First-principles data

Q: What does PBEsol give for inverse perovskite LiBaF3 (remark: without LO-TO splitting)?
A: The maximum zone-center phonon frequency (no LO-TO splitting) is 397 1/cm.

Q: What does r2SCAN give for half-Heusler VRuSb (remark: without LO-TO splitting)?
A: The maximum zone-center phonon frequency (no LO-TO splitting) is 239 1/cm.

Task: estimate the r2SCAN result for hexagonal HoGaO3 (space group P6_3cm) (remark: without LO-TO splitting).
Answer: maximum zone-center phonon frequency (no LO-TO splitting) 725 1/cm

Task: estimate the RPBE result for rock-salt ScSb (remark: without LO-TO splitting).
Answer: maximum zone-center phonon frequency (no LO-TO splitting) 196 1/cm

Q: What does rev-vdW-DF2 give for L12 LaPd3 (space group Pm-3m) (remark: without LO-TO splitting)?
A: The maximum zone-center phonon frequency (no LO-TO splitting) is 157 1/cm.

Q: What does PBEsol give for low quartz (SiO2) (remark: without LO-TO splitting)?
A: The maximum zone-center phonon frequency (no LO-TO splitting) is 1140 1/cm.
As measured, it has a highest zone-centre phonon of 1157 cm⁻¹ (1.5 K, infrared reflectivity fit).

Q: What does optB88-vdW give for NbP (space group P-6m2) (remark: without LO-TO splitting)?
A: The maximum zone-center phonon frequency (no LO-TO splitting) is 356 1/cm.
In the lab, NbP (I41md) shows a highest zone-centre phonon of 391 cm⁻¹ (single crystal, Raman at room temperature).

Q: What does PET-MAD-S 1.6 (machine-learned potential) give for TiW (space group Cmmm) ([001] axis strained by +3.6%, remaining dimensions unchanged) (remark: without LO-TO splitting)?
A: The maximum zone-center phonon frequency (no LO-TO splitting) is 213 1/cm.

Q: What does PBEsol give for ZnGeN2 (space group R3m) (remark: without LO-TO splitting)?
A: The maximum zone-center phonon frequency (no LO-TO splitting) is 769 1/cm.
As measured, ZnGeN2 (Pna21) has a highest zone-centre phonon of 785.9 cm⁻¹ (single crystal, polarized micro-Raman).

Task: estimate the LDA result for ordered Mg0.5Zn0.5O (space group P-4m2) (biaxial ε∥ = +1.2%, (100) plane) (remark: doubtful; without LO-TO splitting).
Answer: maximum zone-center phonon frequency (no LO-TO splitting) 544 1/cm

Q: What does PBEsol give for NaAsS2 (space group Fdd2) (remark: without LO-TO splitting)?
A: The maximum zone-center phonon frequency (no LO-TO splitting) is 335 1/cm.

Q: What does PBEsol give for B2 CoAl (space group Pm-3m) (remark: without LO-TO splitting)?
A: The maximum zone-center phonon frequency (no LO-TO splitting) is 343 1/cm.

Q: What does PBEsol give for fluorite-type SrCl2 (space group Fm-3m) (biaxial ε∥ = -0.5%, (110) plane) (remark: without LO-TO splitting)?
A: The maximum zone-center phonon frequency (no LO-TO splitting) is 184 1/cm.

Q: What does r²SCAN+rVV10 give for NbO2(ClO2) (space group P2_1) (remark: without LO-TO splitting)?
A: The maximum zone-center phonon frequency (no LO-TO splitting) is 930 1/cm.

Q: What does MACE-MPA-0 (machine-learned potential) give for Sr2AlNbO6 (space group P4/mmm) (remark: without LO-TO splitting)?
A: The maximum zone-center phonon frequency (no LO-TO splitting) is 695 1/cm.

Q: What does r²SCAN+rVV10 give for GaMoO4 (space group C2/m) (remark: without LO-TO splitting)?
A: The maximum zone-center phonon frequency (no LO-TO splitting) is 854 1/cm.

Q: What does PBEsol give for HfTaNbN3 (space group I4mm) (remark: without LO-TO splitting)?
A: The maximum zone-center phonon frequency (no LO-TO splitting) is 611 1/cm.

Task: estimate the r²SCAN+rVV10 result for Tl4Ta2S11 (space group P-1) (remark: without LO-TO splitting).
Answer: maximum zone-center phonon frequency (no LO-TO splitting) 507 1/cm

Q: What does EAM (force field) give for NiMo (space group Pm-3m) (constrained to the NiFe lattice) (remark: without LO-TO splitting)?
A: The maximum zone-center phonon frequency (no LO-TO splitting) is 308 1/cm.

Q: What does PBEsol give for cubic CdSe (space group F-43m) (biaxial ε∥ = +0.8%, (111) plane) (remark: without LO-TO splitting)?
A: The maximum zone-center phonon frequency (no LO-TO splitting) is 166 1/cm.
In experiments on unstrained CdSe (zincblende, F-43m), the zone-centre TO phonon is 169 cm⁻¹ (300 K).

Task: estimate the PET-OMAD-S (machine-learned potential) result for KTaO3 (space group Pm-3m) (at 2 GPa) (remark: without LO-TO splitting).
Answer: maximum zone-center phonon frequency (no LO-TO splitting) 540 1/cm
In experiments on KTaO3 (Pm-3m) at ambient pressure, the highest zone-centre phonon is 546 cm⁻¹ (single crystal, 300 K, hyper-Raman scattering).

Task: estimate the PBEsol result for CaAl2Si2-type BaMg2As2 (space group P-3m1) (remark: without LO-TO splitting).
Answer: maximum zone-center phonon frequency (no LO-TO splitting) 266 1/cm

Q: What does PBEsol give for PtRh (space group P-3m1) (remark: without LO-TO splitting)?
A: The maximum zone-center phonon frequency (no LO-TO splitting) is 233 1/cm.

Q: What does r2SCAN give for TlCuHfSe3 (space group Cmcm) (remark: without LO-TO splitting)?
A: The maximum zone-center phonon frequency (no LO-TO splitting) is 213 1/cm.